Formula	Symmetry	Case	Method	Remark	Result	experiment
orthorhombic Mg5BiSb2	No. 71	-	r2SCAN+rVV10	-	reflectivity for light of wavelength 450 nm 43 %; reflectivity for light of wavelength 550 nm 43 %; reflectivity for light of wavelength 633 nm 46 %; reflectivity for light of wavelength 650 nm 46 %	-
Cr3Si-type Mo3Pt	-	(100) face	DFT (r2SCAN)	-	work function 4.46 eV	-
Pt2NiGa	I4/mmm	-	hybrid DFT (HSE06)	-	theoretical bandgap 0.00 eV	-
orthorhombic ordered Zr0.5Ti0.5Si2	No. 38	-	DFT-PBEsol	-	electron-phonon resistivity at 300 K 20.1 μΩ·cm	-
Fe(100) [Im-3m]/SrTe(100) [Fm-3m]	-	-	r2SCAN+rVV10 with HSE06 band edges	this method failed a lab check: a barrier's change between two metals on one substrate	n-type Schottky barrier height 0.38 eV; p-type Schottky barrier height 1.81 eV	-
Y2CH2	P-3m1	-	DFT (r2SCAN)	-	absolute value of the nuclear quadrupole coupling constant of hydrogen 0.0038 MHz; frequency of the uppermost H NQR line 0.0028 MHz	-
Ta5Ga2Sn	I4/mcm	-	DFT (r2SCAN)	metallic, and in good metals electrons carry most of the heat	B/G ratio 1.95; longitudinal sound velocity vL 4.87 km s⁻¹; S-wave velocity VS 2.68 km s⁻¹; average acoustic velocity 2.99 km s⁻¹; Debye temperature θD 344 K; minimum lattice contribution to the thermal conductivity 0.85 W/mK	-
SrMoO4	Cmcm	-	DFT (r2SCAN)	-	absolute value of the nuclear quadrupole coupling constant of molybdenum 1.79 MHz; frequency of the uppermost Mo NQR line 0.533 MHz	-
Y2AgAl3	Cm	-	r2SCAN, for the best-conducting or the mean polarisation	above a zero of ε1 at 0.86 eV that is too damped to count	lowest plasmon resonance energy (max-conductivity or avg. polarization) 13.21 eV	-
SrRuO3	P63/mmc	-	DFT (r2SCAN)	-	average Bader charge of Sr 1.67 e; average Bader charge of Ru 1.76 e; average Bader charge of O -1.14 e	-
Sr2MgIn2	C2/m	-	DFT (r2SCAN)	-	nearest-neighbour Mg–In distance 2.94 Å; minimum In–In interatomic distance 2.97 Å; nearest-neighbour Sr–In distance 3.51 Å	-
rhombohedral GaSiSe	No. 166	temp. 600 K	r2SCAN+rVV10	-	lattice component of thermal conductivity (κl) 11 W/mK; κL (isotopically pure) 12 W/mK; lattice thermal conductivity of a polycrystal with 100 nm grains 6.6 W/mK; lattice heat diffusivity 6.4 mm²/s; constant-volume volumetric heat capacity ρc_v 1.73 MJ/(m³ K); heat-capacity-weighted anharmonic linewidth (% of frequency) 1.5	-
rhombohedral CaAl2ZrO6	No. 155	-	SevenNet-l3i5+D3(BJ) (machine-learned potential)	-	softest optical mode frequency at q = 0 (negative if unstable) -183.3 cm⁻¹	-
C34H42Cl2N2	P-1	-	hybrid DFT (HSE06)	-	theoretical direct gap Eg^dir 4.70 eV; theoretical band gap including spin-orbit coupling 4.70 eV	-
SnSe2	R-3m	-	hybrid DFT (HSE06)	-	theoretical direct gap Eg^dir 1.25 eV; theoretical band gap including spin-orbit coupling 0.96 eV	SnSe2 (1T layered hexagonal (trigonal), P-3m1): band gap = 1.0 eV (optical absorption); SnSe2 (phase not stated): smallest direct gap = 1.97 eV (single crystal, 77 K, allowed direct transitions, n-type, optical absorption)
monoclinic Ba6Ge2NF	No. 14	n-type conduction	HSE06 + spin-orbit coupling	-	Seebeck coefficient (1e+18 cm⁻³ doping, 900 K) -248 μV K⁻¹; Seebeck coefficient (1e+19 cm⁻³ doping, 900 K) -392 μV K⁻¹; Seebeck coefficient (1e+20 cm⁻³ doping, 900 K) -226 μV K⁻¹; Seebeck coefficient (1e+21 cm⁻³ doping, 900 K) -100 μV K⁻¹	-
rhombohedral Sn3S4	No. 166	-	r2SCAN+rVV10	-	average Bader charge of Sn 1.21 e; average Bader charge of S -0.91 e	-
TlAuBr3	Cmc21	-	r2SCAN+rVV10	-	DOS at the Fermi level (SOC included) 0.11 per eV per atom	-
hexagonal ScTiNi4Ga2	No. 187	neutral V_{Sc} center, 32 atoms per supercell	SCAN+rVV10	-	average DOS within approximately ±0.4 eV of the Fermi level 0.676 states/eV per atom	-
monoclinic C6H6O4	No. 4	-	rVV10	-	effective mass of electrons 2.42 m0	-
AuCu3-type YSn3	No. 221	-	DFT (r2SCAN)	-	main component Vzz of the EFG tensor at Y 0.00 ×10²¹ V/m²; main component Vzz of the EFG tensor at Sn 15.8 ×10²¹ V/m²; η of the EFG at Sn 0.00	-
monoclinic CsGdSeS	No. 13	2:2 superlattice	DFT-PBEsol	-	aggregate shear-wave velocity VS 2.068 km s⁻¹; elastic Debye temperature θD 219.5 K	-
La5Ni2As	I4/mcm	-	DFT (r2SCAN)	metallic, and in good metals electrons carry most of the heat	B/G ratio 4.94; longitudinal sound velocity vL 3.05 km s⁻¹; S-wave velocity VS 1.22 km s⁻¹; average acoustic velocity 1.38 km s⁻¹; Debye temperature θD 138 K; minimum lattice contribution to the thermal conductivity 0.34 W/mK	-
Al2PtPd	P4/mmm	-	optB88-vdW	-	average DOS within approximately ±0.2 eV of the Fermi level 0.330 states/eV per atom; average Fermi velocity 9.489 10⁵ m/s	-